Simulation summary

formula & symmetry & case & method & remark & result & measured \\
\hline
monoclinic Cu2La2O5 & Cc & - & r2SCAN+U & - & largest spin moment within a sphere 0.62 μB; mean spin splitting in the top 1 eV of filled states 0.029 eV; mean spin splitting in the bottom 1 eV of empty states 0.010 eV; best other order less best altermagnet -2.2 meV per magnetic atom & - \\
monolayer TiS3/Ti3C2Cl2 interface & - & - & r2SCAN+rVV10 & - & unrelaxed work of separation 0.284 J/m²; spacing 3.33 Å; work function of the contact 4.53 eV; change of vacuum level on adding the sheet 0.522 eV & - \\
cubic InNi4Tm(100) surface & F-43m & terminated by half a plane of Tm over 2 Ni & r2SCAN meta-GGA & - & surface energy 1.82 J/m2 & - \\
hexagonal AuYSi & P-6m2 & - & r2SCAN meta-GGA & - & field gradient Vzz (Y) -0.43 ×10²¹ V/m²; field gradient's asymmetry (Y) 0.00; field gradient's asymmetry (Si) 0.00 & - \\
Cr3Fe & Pm-3n & - & PET-OMat-S (machine-learned potential) & - & longitudinal speed of sound in a polycrystal 6.887 km/s; transverse speed of sound in a polycrystal 3.737 km/s; elastic Debye temperature 553.1 K & - \\
BaHgF6 & R-3m & - & r2SCAN meta-GGA & - & field gradient Vzz (Ba) 1.13 ×10²¹ V/m²; field gradient's asymmetry (Ba) 0.00; quadrupole coupling size (Ba) 6.45 MHz; highest NQR line (Ba) 3.22 MHz; field gradient Vzz (F) 20.5 ×10²¹ V/m²; field gradient's asymmetry (F) 0.19 & - \\
tetragonal Mn3Dy2Si5 & P4/mnc & - & r2SCAN meta-GGA & - & volume 15.4 Å³/atom & - \\
monoclinic YBS3 & P21/c & at 600 K & r2SCAN meta-GGA & - & median free path (heat carriers) 13 nm; median speed (heat carriers) 2.9 km/s; median lifetime (heat carriers) 4.1 ps & - \\
AgPdV2S4 & P-3m1 & - & r2SCAN with spin–orbit coupling & - & orbital moments (spins along a, V) -0.004 μB & - \\
orthorhombic Ni8CrSi2 & Immm & double counting: fixed, bands: pbesol, kelvin: 600 & PBEsol+DMFT at 600 K with a fixed double counting & - & magnetic ions' share of the states at the poorer edge of the gap by DMFT, taken as 0 if there is no gap or a wide band sets it 0.00 % & - \\
rhombohedral BiLuO2 & R-3m & electrons as charge carriers & HSE06 with spin–orbit coupling & - & Seebeck coefficient at 600 K (doping 1e+18 per cm³) -1 μV/K; Seebeck coefficient at 600 K (doping 1e+19 per cm³) -1 μV/K; Seebeck coefficient at 600 K (doping 1e+20 per cm³) -1 μV/K; Seebeck coefficient at 600 K (doping 1e+21 per cm³) -1 μV/K & - \\
orthorhombic IrRu4Sc6 & Imm2 & - & DFT (PBEsol) & - & longitudinal speed of sound in a polycrystal 5.026 km/s; transverse speed of sound in a polycrystal 2.417 km/s; elastic Debye temperature 313.2 K & - \\
orthorhombic Pt3Pd3Cr2 & Fmmm & spins alternating (010) planes & DFT (PBEsol) & - & calculated band gap 0.00 eV & - \\
orthorhombic AuRh2Mg5 & Pbam & - & r2SCAN meta-GGA & - & reflectance (450 nm) 53 %; reflectance (550 nm) 53 %; reflectance (633 nm) 53 %; reflectance (650 nm) 54 % & - \\
LaSi2Al2 & I4/mmm & - & r2SCAN meta-GGA & - & density 4.296 g/cm³; mean distance to the nearest neighbour 2.685 Å; lattice constant a 4.145 Å; lattice constant c 11.20 Å; mean distance from the Si site to its 5 nearest neighbours 2.567 Å & - \\
tetragonal HoNaRb2F6 & I4/m & substitutional Ba on the Rb site (Ba(Rb)), in the growth that favours it most & r2SCAN with HSE06 band edges & further charges may be stable & formation energy with Fermi level in mid gap -2.37 eV & - \\
rhombohedral CrCuS2 & R3m & - & DFT (PBEsol) & - & volume 17.7 Å³/atom & volume = 16.35 Å³/atom (diffraction) \\
monoclinic Ge4SSe3 & P21/m & neutral Se vacancy defect (v(Se)) (site 1 of 3), 32-atom cell & HSE06 hybrid DFT & - & calculated widest gap near the Fermi level 0.943 eV; calculated gap between filled and empty levels 0.943 eV & GeS0.25Se0.75 (alloy, Pnma): band gap = 1.27 eV (nanostructure, diffuse reflectance) \\
pyrite-type NiS2 & Pa-3 & - & PBE+D3 & D3 may have made this false & bulk modulus 109 GPa & bulk modulus = 109 GPa (vaesite, linear P-V fit to 4 GPa, static compression) \\
cristobalite-type PON & I212121 & at 300 K & r2SCAN meta-GGA & - & lattice thermal conductivity (a) 55 W/(m K); lattice thermal conductivity (b) 63 W/(m K); lattice thermal conductivity (c) 50 W/(m K) & - \\
triclinic Pb2B2O5 & P1 & - & r2SCAN meta-GGA & - & electron mass (at 21° from the normal to the ac plane) 0.74 m_e; electron mass (at 5° from the normal to the ab plane) 1.2 m_e; electron mass (at 15° from a) 3.1 m_e & - \\
B2 InPd & - & substitutional Ta on the In site (Ta(In)), 1 in 16 & DFT (PBEsol) & - & density of states within about 0.4 eV of the Fermi level 0.432 states/eV per atom & - \\
monoclinic Tl3Rb2CsCl6 & C2/m & - & HSE06 hybrid DFT & - & calculated band gap 4.35 eV & - \\
hexagonal In3Ni2Y3 & P-62m & - & r2SCAN meta-GGA & - & nearest neighbours (Y–Ni) 2.89 Å; nearest neighbours (Ni–In) 2.91 Å & - \\
Rb3KTl2Cl6 & C2/m & - & r2SCAN+rVV10 & - & nearest neighbours (K–Cl) 3.14 Å; nearest neighbours (Tl–Cl) 3.20 Å; nearest neighbours (Rb–Cl) 3.24 Å & - \\
rhombohedral ScAc3Tl4S8 & R-3m & - & r2SCAN+rVV10 & - & calculated band gap 1.56 eV & - \\
rhombohedral RuCo3Lu2 & R-3m & no spin & r2SCAN meta-GGA & - & bulk modulus 169 GPa & - \\
orthorhombic RhHfY & Imma & - & r2SCAN meta-GGA & - & mean Bader basin volume (Y) 16.6 Å³; mean Bader basin volume (Hf) 20.0 Å³; mean Bader basin volume (Rh) 27.0 Å³ & - \\
cubic SnMgRb2F6 & Fm-3m & - & r2SCAN with spin–orbit coupling & - & valence spin splitting 0.00 meV; valence spin splitting coefficient α 0.00 eV Å; conduction spin splitting 0.00 meV; conduction spin splitting coefficient α 0.00 eV Å & - \\
tetragonal MgK4Si2Se2(001) surface & P-42m & - & r2SCAN+rVV10 & from the mean of two faces 0.3 eV apart & surface semilocal ionisation energy 1.55 eV; surface semilocal electron affinity 0.58 eV & - \\
rhombohedral Pt3TeS4Se & R3 & nanosheet, 1 layer & r2SCAN+rVV10 & - & cleavage energy 0.40 J/m2 & - \\
rhombohedral UPrO4 & R-3m & - & r2SCAN+U & - & hole mass (in the ab plane) 3.1 m_e & - \\